With MACE-MPA-0 (machine-learned potential), we obtain for Sr2Pb4Te5S (space group C2/m) (on the lattice of Sr2Sn4Te5S) (remark: without LO-TO splitting) a top zone-centre optical mode of 190 1/cm. With DFT (r2SCAN), we obtain for Ag4Ir6O19 (space group No. 44) a ρ of 7.79 g/cm3 and a cohesive energy per atom of 4.30 eV atom⁻¹. Calculations on In13Ge2B2As15S64 (space group P1) with r2SCAN+rVV10 yield a computed band gap of 2.0 eV. With DFT (r2SCAN), we obtain for germanium(IV) oxide (space group No. 119) (calculated at 600 K) a size of cubic forces relative to harmonic forces in per cent for classical thermal motion of 21. With r2SCAN+rVV10, we obtain for Ba2Bi2S5 (space group C2/m) a ⟨q_Bader⟩(Ba) of 1.49 e, a ⟨q_Bader⟩(Bi) of 1.37 e and a ⟨q_Bader⟩(S) of -1.14 e. Calculations on CaAuIn2 (space group No. 63) with DFT (r2SCAN) yield an ωp (E ∥ a) of 5.0 eV, a plasma frequency along the b axis of 4.1 eV and a plasma frequency ωp along c of 4.5 eV. With r2SCAN+rVV10 and r2SCAN, we obtain for CaMg5Bi4 (space group No. 164) a band center of the strongest IR absorption of 202 1/cm, an IIR of the strongest band of 1210 km/mol, a total IR intensity of 3748 km/mol and a highest longitudinal-optic (LO) polar mode frequency of 245 1/cm. With r2SCAN+rVV10, we obtain for tantalum disulphide (space group No. 194) an imaginary part of the interband dielectric function at 3 eV of 4.8 and an imaginary part of the interband dielectric function at 5 eV of 8.8. Calculations on Sc6Ru5Ge (space group No. 71) with DFT (r2SCAN) yield a ⟨q_Bader⟩(Sc) of 1.49 e, a ⟨q_Bader⟩(Ru) of -1.53 e and a ⟨q_Bader⟩(Ge) of -1.29 e. With r2SCAN with HSE06's opening, we obtain for a-SiO2/predominantly crystalline HfO2 with an oxide dipole layer of Gd (remark: a learned potential made the glass; 4f levels left out) a computed slab band gap of 4.931 eV. With DFT (r2SCAN), we obtain for Zr3Ga (space group No. 223) (lattice parameters set to Ti3Ga values) an average distance from each atom to its closest neighbor of 2.602 Å and an average distance from the Zr site to its 14 nearest neighbors of 2.938 Å. Calculations on NaBi3O4Cl2 (space group No. 38) with hybrid DFT (HSE06) yield a computed smallest direct band-gap energy Eg,dir of 3.78 eV, a computed band gap with SOC of 3.11 eV and a computed smallest direct gap including spin–orbit coupling (SOC) of 3.53 eV. Measurements on NaBi3O4Cl2 (alloy, I4/mmm) find a band gap of 3.04 eV (UV-vis diffuse reflectance). With DFT (r2SCAN), we obtain for Mg4PdPt2Au (space group No. 166) a color coordinate L* of 85, a CIE a* of -2, a CIELAB b* of 0.00 and a chroma C* of 2. With DFT (r2SCAN), we obtain for VNiSb2 (space group No. 62) a V 3d partial density of states at the Fermi level per eV per V atom of 0.83, a Ni 3d partial density of states at the Fermi level per eV per Ni atom of 0.34, a Sb 5s partial density of states at the Fermi level per eV per Sb atom of 0.031 and a Sb 5p partial density of states at the Fermi level per eV per Sb atom of 0.21. Calculations on Pt4Ag7 (space group Cm) with DFT (r2SCAN) yield an atomic volume of 16 A^3/atom. With DFT (r2SCAN), we obtain for CsPb(BF4)3 (space group No. 8) a formation enthalpy of -3.1 eV atom⁻¹. Calculations on Cs3Al2Bi3 (space group No. 11) with r2SCAN+rVV10 yield a principal EFG component Vzz at the Al site of -1.33 ×10²¹ V/m², an asymmetry parameter η of the Al EFG tensor of 0.51, an absolute value of the nuclear quadrupole coupling constant of aluminum of 4.70 MHz and a highest Al NQR frequency of 1.35 MHz. With r2SCAN+rVV10, we obtain for C6H12N2O7Te (space group No. 2) a principal EFG component Vzz at the Te site of 4.16 ×10²¹ V/m² and an asymmetry parameter η of the Te EFG tensor of 0.92. Calculations on MnGaAl (space group No. 131) with hybrid DFT (HSE06) (remark: doubtful) yield a formation enthalpy of 0.0 eV atom⁻¹. With revTPSS, we obtain for lead bromide fluoride (space group No. 62) a net magnetic moment μ of 0.0 μB/atom. With hybrid DFT (HSE06), we obtain for KEuPSe4 (space group No. 11) a lattice parameter a of 6.972 Å, a b of 7.073 Å, a c lattice constant of 9.213 Å and a lattice parameter β of 107.03 deg. Measurements on KEuPSe4 (P21/m) find a = 6.847, b = 6.952, c = 9.044 Å (crystal structure refinement, on the paper's own axes). Calculations on PtIn4 (space group No. 139) with DFT (r2SCAN) yield a hyperbolic bandwidth of 0.00 eV and an average interband ε₂ between 800 and 2500 nm of 31. Calculations on the Sr4ZrN4(110) surface (space group No. 2) with DFT (r2SCAN) yield an E_surf of 0.9 J m-2. Calculations on the junction between La0.5Y0.5InO3 and Ba0.5Sr0.5TiO3 on NdScO3(001) with a dielectric-dependent hybrid+SOC (remark: this method failed a lab check: barrier for electrons) yield an Ec(Ba0.5Sr0.5TiO3) - Ec(La0.5Y0.5InO3) of -1.39 eV.